At the r2SCAN+U level, ditungsten pentoxide (W$_{2}$O$_{5}$) (space group Cmmm) shows a tungsten electric field gradient (V$_{zz}$) of -30.2 ×10²¹ V/m² and a η$_{Q}$(W) of 0.20.

As measured, Mn3Sn (P63/mmc) has an ordered moment of 2.54 μB (single crystal, for Mn, single-crystal neutron diffraction at 300 K). According to r2SCAN meta-GGA, Mn3Sn (space group Pm-3m) (remark: not the ground state) has a second-order elastic constant C$_{12}$ of 42.94 GPa, a second-order elastic constant C$_{44}$ of 58.48 GPa, a max. atomic spin moment m$_{s}$ of 3.744 μB, a Poisson's ratio (Voigt–Reuss–Hill average) of 0.216, a polycrystalline P-wave velocity of 4.068 km s⁻¹ and a polycrystalline shear wave velocity of 2.449 km s⁻¹.